Calculated properties

crystal	symmetry	system	theory	remark	result	experiment
O$_{3}$Sr$_{2}$Zn	#62	Li substitutional on Sr, site 4c at 0.22 0.25 0.95, in the growth that favours it most	r²SCAN with HSE06 band edges	further charges may be stable	defect formation energy E^f for a mid-gap Fermi level 0.41 eV	-
Fe$_{3}$Ga$_{3}$Mn$_{2}$	#12	-	r2SCAN meta-GGA	-	maximum local magnetic moment 3.51 μB; saturation magnetization 0.00 T; absolute value of the spin polarization at E$_{F}$ 0.00 %; FM stabilisation energy against the most favourable competing order -27.1 meV per magnetic atom	-
BaIr2GaAs	I4mm	-	r2SCAN meta-GGA	-	Ba 5d projected DOS at the Fermi level (states/eV per Ba atom) 0.13; Ir 5d projected DOS at the Fermi level (states/eV per Ir atom) 0.21; Ga 4s projected DOS at the Fermi level (states/eV per Ga atom) 0.060; Ga 4p projected DOS at the Fermi level (states/eV per Ga atom) 0.13; As 4s projected DOS at the Fermi level (states/eV per As atom) 0.022; As 4p projected DOS at the Fermi level (states/eV per As atom) 0.17	-
KLiCu2Cl4	I222	-	r²SCAN+rVV10	-	m$_{e}$* 0.65 mₑ	-
Al$_{2}$AuCuO$_{4}$	#187	-	r2SCAN meta-GGA	-	rms displacement of Cu along c at 298 K 0.055 Å; root mean square atomic displacement (Cu, ⊥ c, 298 K) 0.102 Å; rms displacement of Au along c at 298 K 0.058 Å; root mean square atomic displacement (Au, ⊥ c, 298 K) 0.067 Å; rms displacement of Al along c at 298 K 0.064 Å; root mean square atomic displacement (Al, ⊥ c, 298 K) 0.057 Å	-
Ba$_{4}$Cd$_{3}$Gd$_{2}$S$_{10}$	#36	-	HSE06 hybrid DFT	-	computed direct gap E$_{g}$^dir 2.83 eV	-
Mg4ZnSe5	R3m	Se vacancy, site 3a at 0 0 0.75, in the growth that favours it most	r²SCAN+rVV10 with HSE06 band edges	-	defect formation energy E^f for a mid-gap Fermi level 2.42 eV	-
GaMnNi$_{4}$	#12	-	r2SCAN meta-GGA	-	Mn 3d projected DOS at the Fermi level (states/eV per Mn atom) 0.44; Ni 3d projected DOS at the Fermi level (states/eV per Ni atom) 0.74; Ga 4s projected DOS at the Fermi level (states/eV per Ga atom) 0.053; Ga 4p projected DOS at the Fermi level (states/eV per Ga atom) 0.22	-
RhV gate on a-ZrO$_{2}$	-	-	r2SCAN meta-GGA	a learned potential made the glass	separated-electrode WF 4.125 eV; unrelaxed W$_{ad}$ 2.831 J m-2	-
AgAu$_{3}$In$_{3}$Pd$_{2}$	#189	neutral Au-site vacancy, 27-atom cell	GAM	-	DOS within ~0.4 eV of E$_{F}$ 0.358 states/eV per atom	-
ordered Ga$_{0.2}$Sc$_{0.8}$N	#87	-	SevenNet-l3i5 (machine-learned potential)	-	second-order elastic constant C$_{44}$ 135.6 GPa; polycrystalline Poisson's ratio ν (Hill average) 0.252; speed of sound (longitudinal, polycrystalline) 8.825 km/s; shear sound speed (polycrystalline) 5.081 km/s; θ$_{D}$ from the mean sound velocity 749.2 K	-
Hf3Zr2Ga3	P63/mcm	-	r2SCAN meta-GGA	-	zz component of the Hf electric-field-gradient tensor in its principal axis system -16.7 ×10²¹ V/m²; EFG asymmetry parameter η at the Hf site 0.03; magnitude of e²qQ/h at the Hf site 1357 MHz; highest-frequency Hf NQR line 291 MHz; zz component of the Zr electric-field-gradient tensor in its principal axis system 1.08 ×10²¹ V/m²; EFG asymmetry parameter η at the Zr site 0.00	-
CrPS$_{4}$	#12	(001) face, 2 S termination above S	r²SCAN+rVV10	-	site-projected magnetic moment of the outermost Cr atoms 2.72 μB	-
ordered MnTe$_{1.5}$Se$_{0.5}$	#6	-	r²SCAN+rVV10	-	DOS at E$_{F}$ with SOC 0.40 per eV per atom	-
SrMnGe3	P63/mmc	-	r2SCAN meta-GGA	-	zz component of the Sr electric-field-gradient tensor in its principal axis system 1.54 ×10²¹ V/m²; EFG asymmetry parameter η at the Sr site 0.00; magnitude of e²qQ/h at the Sr site 11.3 MHz; highest-frequency Sr NQR line 1.89 MHz; zz component of the Mn electric-field-gradient tensor in its principal axis system -1.35 ×10²¹ V/m²; EFG asymmetry parameter η at the Mn site 0.00	-
P$_{2}$S$_{6}$Zn$_{2}$	#12	-	rev-vdW-DF2	-	a 5.969 Å; length of lattice vector b 10.337 Å; c-axis lattice parameter 6.741 Å; angle between the a and c axes 107.06 deg	a = 5.97 Å (on the paper's own axes)
CrB-type BNb	-	-	r²SCAN+D3	-	enthalpy of formation -0.87 eV atom⁻¹	-
Cl$_{6}$CuPb$_{2}$	#14	-	r²SCAN+U+rVV10	-	per-atom electron population of the occupied Pb(6s) states 2.0; occupied Pb 6s band center relative to the valence band maximum -5.82 eV; per-atom electron population of the occupied Pb(6p) states 1.2; per-atom electron population of the occupied Cu(3d) states 9.3; occupied Cu 3d band center relative to the valence band maximum -3.37 eV; per-atom electron population of the occupied Cl(3p) states 5.5	-
AsBiCu$_{2}$O$_{6}$	#62	-	r²SCAN+U	-	nearest-neighbour As–O distance 1.67 Å; nearest-neighbour Cu–O distance 1.93 Å; nearest-neighbour Bi–O distance 2.23 Å	-
Ga$_{5}$Ir$_{6}$Ti	#71	-	r2SCAN meta-GGA	-	per-atom electron population of the occupied Ti(3d) states 2.7; normalized first moment of the occupied Ti 3d projected density of states about E$_{F}$ -3.39 eV; per-atom electron population of the occupied Ir(5d) states 8.1; normalized first moment of the occupied Ir 5d projected density of states about E$_{F}$ -3.33 eV; per-atom electron population of the occupied Ga(4s) states 1.0; normalized first moment of the occupied Ga 4s projected density of states about E$_{F}$ -8.40 eV	-
NbP	#109	-	HSE06 with spin–orbit coupling	-	intrinsic a-axis conductivity normalised by the relaxation time τ at 300 K 32 ×10¹⁸ per Ω m s; intrinsic a-axis conductivity normalised by the relaxation time τ at 600 K 48 ×10¹⁸ per Ω m s; intrinsic a-axis conductivity normalised by the relaxation time τ at 900 K 67 ×10¹⁸ per Ω m s; intrinsic c-axis conductivity per unit relaxation time (σ$_{c}$/τ) at T = 300 K 7.7 ×10¹⁸ per Ω m s; intrinsic c-axis conductivity per unit relaxation time (σ$_{c}$/τ) at T = 600 K 14 ×10¹⁸ per Ω m s; intrinsic c-axis conductivity per unit relaxation time (σ$_{c}$/τ) at T = 900 K 21 ×10¹⁸ per Ω m s	-
AgBSe$_{2}$	#2	holes in the valence band	r²SCAN with spin–orbit coupling	The undoped crystal's own electrons and holes change the coefficient by 10 μV/K or more up to 10¹⁸ per cm³ at 900 K, and the second set's often at heavier doping and lower temperature too. Those values hang on the gap, and on giving electrons and holes the same relaxation time. r2SCAN usually makes a gap too narrow. HSE06 gives these bands a gap of 1.67 eV	maximum S²σ/τ at 300 K 8.0 ×10¹⁰ W/(m K² s); maximum S²σ/τ at 600 K 22 ×10¹⁰ W/(m K² s); maximum S²σ/τ at 900 K 35 ×10¹⁰ W/(m K² s)	-
Au(001)/tetragonal zirconia-type HfO$_{2}$(001) stack	-	-	r²SCAN+rVV10	this method failed a lab check: a work of adhesion's change between two substrates	ideal work of separation 0.65 J m-2; metal–substrate work of adhesion W$_{a}$ (not exceeding 2σ_metal) 0.65 J m-2; wetting angle 122 deg	-
BMgO$_{3}$Rb	#198	-	r2SCAN meta-GGA	-	zz component of the O electric-field-gradient tensor in its principal axis system 3.72 ×10²¹ V/m²; EFG asymmetry parameter η at the O site 0.74; magnitude of e²qQ/h at the O site 2.30 MHz; highest-frequency O NQR line 0.636 MHz	-
Cs4EuBr6	R-3c	-	r²SCAN+rVV10	-	energy above the hull (EAH) 9 meV/atom; cohesive energy 3.44 eV atom⁻¹; crystallographic density D$_{x}$ 4.18 g/cc	-
Ba$_{3}$O$_{6}$Se	#148	-	MACE-MPA-0+D3(BJ) (machine-learned potential)	-	second-order elastic constant C$_{44}$ 30.76 GPa; polycrystalline Poisson's ratio ν (Hill average) 0.390; speed of sound (longitudinal, polycrystalline) 4.542 km/s; shear sound speed (polycrystalline) 1.929 km/s; θ$_{D}$ from the mean sound velocity 256.9 K	-
BaO$_{3}$Sn$_{2}$	#15	-	r2SCAN meta-GGA	-	m$_{e}$* 0.65 mₑ	-
AgLu$_{2}$Pd	#123	+0.5% uniaxial strain along [110]	MACE-MPA-0 (machine-learned potential)	-	strain energy per atom 0.145 meV/atom; longitudinal stress in uniaxial tension (+) or compression (−) 0.427 GPa	-
Ba4RhBi	C2/c	-	r2SCAN meta-GGA	-	nearest-neighbour Ba–Rh distance 3.16 Å; nearest-neighbour Ba–Bi distance 3.57 Å	-
AuCu$_{5}$Pd$_{2}$	#139	-	r2SCAN meta-GGA	-	free-carrier plasma energy without interband screening 6.66 eV; smallest eigenvalue of the unscreened plasma frequency tensor 6.42 eV; LSPR quality factor −ε′/ε″ (λ = 633 nm) 0.66; solar-weighted absorptance of an optically thick sample 32 %; daylight transmission at 10 nm thickness 28 %; width of the hyperbolic frequency range 0.00 eV	-
junction between InGaP (In content 81.25%) and In$_{0.8125}$Ga$_{0.1875}$As$_{0.625}$P$_{0.375}$, (001) orientation, at the in-plane lattice constant of InP	-	-	HSE06 with spin–orbit coupling	-	conduction-band offset (second layer minus the first layer) -0.299 eV; valence-band offset (first layer minus the second layer) -0.274 eV; computed E$_{g}$(first layer) 1.368 eV; computed E$_{g}$(second layer) 0.796 eV	-
alpha-FeC$_{2}$O$_{4}$·2H$_{2}$O	-	-	r²SCAN+U+rVV10	-	per-atom electron population of the occupied O(2p) states 4.8; occupied O 2p band center relative to the valence band maximum -5.27 eV	-